First-principles data

Crystal; Symmetry; System; Functional; Remark; Result; measured
BeHgZnS3; Imm2; -; HSE06; -; "lattice constant a 3.750 Å; lattice constant b 3.759 Å; lattice constant c 16.72 Å; density 5.231 g/cm³; mean distance to the nearest neighbour 2.283 Å"; -
MnFe2Co2Ni7; P4/mmm; Al substituting for Fe, 1 in 8; PBEsol; -; "lattice constant a 3.479 Å; lattice constant c 10.59 Å; mean distance from the doped site to its 12 nearest neighbours 2.487 Å; change in volume per atom 0.125 %"; -
Pd5SnPb; P4/mmm; -; r2SCAN; -; "lattice constant a 4.050 Å; lattice constant c 7.651 Å; density 11.35 g/cm³; mean distance to the nearest neighbour 2.780 Å; shortest distance from Pb to its first shell of neighbours 2.772 Å; longest distance from Pb to its first shell of neighbours 2.772 Å"; -
Zr2PS2; R-3m, no. 166; -; r2SCAN+D3(BJ); -; "lattice constant a 3.674 Å; lattice constant c 26.68 Å"; -
Mg2Be2ZnTe5; R3m, no. 160; -; r2SCAN; -; "lattice constant a 3.991 Å; lattice constant c 49.99 Å; density 5.564 g/cm³; mean distance to the nearest neighbour 2.792 Å; shortest distance from Mg to its first shell of neighbours 2.909 Å; longest distance from Mg to its first shell of neighbours 2.975 Å"; -
Sc5In2AlN8; P2/m, no. 10; -; r2SCAN; -; "lattice constant a 5.519 Å; lattice constant b 3.190 Å; lattice constant c 10.46 Å"; -
B6P; R-3m, no. 166; -; r2SCAN; -; "lattice constant a 5.980 Å; lattice constant c 11.829 Å"; a = 5.992, c = 11.861 Å (rhombohedral, ceramic, hexagonal setting, powder X-ray diffraction)
MnCoB2; Pmc21, no. 26; pressurized to 4 GPa; PBEsol; -; "lattice constant a 2.986 Å; lattice constant b 3.939 Å; lattice constant c 5.248 Å; density 7.289 g/cm³; mean distance to the nearest neighbour 1.949 Å; shortest distance from Co to its first shell of neighbours 2.077 Å"; -
Pd2AuZn3; P4/mmm, no. 123; pressurized to 10 GPa; r2SCAN; -; "lattice constant a 2.897 Å; lattice constant c 9.796 Å; density 12.24 g/cm³; mean distance to the nearest neighbour 2.603 Å; shortest distance from Au to its first shell of neighbours 2.689 Å; longest distance from Au to its first shell of neighbours 2.897 Å"; -
ZrAgGa; Amm2; -; r2SCAN; -; "lattice constant a 3.140 Å; lattice constant b 4.489 Å; lattice constant c 7.772 Å; density 8.149 g/cm³; mean distance to the nearest neighbour 2.737 Å; mean distance from Ga to its 3 nearest neighbours 2.591 Å"; -
Y4TeS4; P-1, no. 2; -; r2SCAN; -; "lattice constant a 3.985 Å; lattice constant b 7.078 Å; lattice constant c 8.963 Å; density 4.367 g/cm³; mean distance to the nearest neighbour 2.734 Å; mean distance from Te to its 6 nearest neighbours 3.044 Å"; -
NaCl3; R-3m, no. 166; -; PBEsol; doubtful; lattice constant a 4.365 Å; -
antifluorite Mg2Pb; -; -; rev-vdW-DF2; -; lattice constant a 6.878 Å; a = 6.85 Å (antifluorite)
C10H12Br2CuN4O2; P-1, no. 2; pressurized to 1 GPa; r2SCAN+D3(BJ); -; "lattice constant a 3.783 Å; lattice constant b 7.254 Å; lattice constant c 11.34 Å; density 2.399 g/cm³; mean distance to the nearest neighbour 1.261 Å; shortest distance from Cu to its first shell of neighbours 2.006 Å"; C10H12Br2CuN4O2 (P-1): a = 3.926, b = 7.471, c = 11.568 Å (single crystal, 123 K, single-crystal X-ray diffraction, on the paper's own axes)
BaVN3; Cmcm; at 8 GPa; r2SCAN; -; "lattice constant a 4.174 Å; lattice constant b 12.35 Å; lattice constant c 5.632 Å; density 5.268 g/cm³; mean distance to the nearest neighbour 1.796 Å; shortest distance from Ba to its first shell of neighbours 2.763 Å"; -
Co2Sn3; P63/mmc, no. 194; -; r2SCAN; -; "lattice constant a 4.089 Å; lattice constant c 12.64 Å; density 8.598 g/cm³; mean distance to the nearest neighbour 2.549 Å; shortest distance between two atoms 2.463 Å"; -
Hf3ZrO8; Amm2; +2% biaxial strain in the (001) plane; r2SCAN; -; "lattice constant a 3.655 Å; lattice constant b 7.308 Å; lattice constant c 10.34 Å; density 9.079 g/cm³; mean distance to the nearest neighbour 2.082 Å; shortest distance from Zr to its first shell of neighbours 2.090 Å"; -
Y3As2Bi; P-3m1, no. 164; -; PBEsol; -; "lattice constant a 4.137 Å; lattice constant c 10.42 Å; density 6.724 g/cm³; mean distance to the nearest neighbour 2.911 Å"; -
ordered Y2Se0.5Te2.5; C2/m, no. 12; -; r2SCAN; -; "lattice constant a 18.82 Å; lattice constant b 4.306 Å; lattice constant c 8.680 Å; density 5.218 g/cm³; mean distance to the nearest neighbour 2.997 Å; β of the conventional cell 104.0 °"; -
Ba2YInTe5; Cmc21; -; vdW-DF3-opt2; -; "lattice constant a 4.542 Å; lattice constant b 20.105 Å; lattice constant c 14.069 Å"; a = 4.514, b = 20.087, c = 14.093 Å (153 K, X-ray diffraction, on the paper's own axes)
Sc4AsBi3; Cmmm, no. 65; -; r2SCAN; -; "lattice constant a 8.347 Å; lattice constant b 11.76 Å; lattice constant c 4.140 Å"; -
Cu6TaVTe8; P-4m2; -; r2SCAN; -; "lattice constant a 8.391 Å; lattice constant c 5.932 Å; density 6.497 g/cm³; mean distance to the nearest neighbour 2.578 Å"; -
chalcopyrite AgAlSe2; I-42d, no. 122; -; revTPSS; -; "lattice constant a 6.000 Å; lattice constant c 10.912 Å"; a = 5.968, c = 10.77 Å (chalcopyrite, 298 K)
Ta2V3Ge; R-3m, no. 166; -; r2SCAN; -; "lattice constant a 4.958 Å; lattice constant c 12.64 Å; density 10.88 g/cm³; mean distance to the nearest neighbour 2.634 Å"; -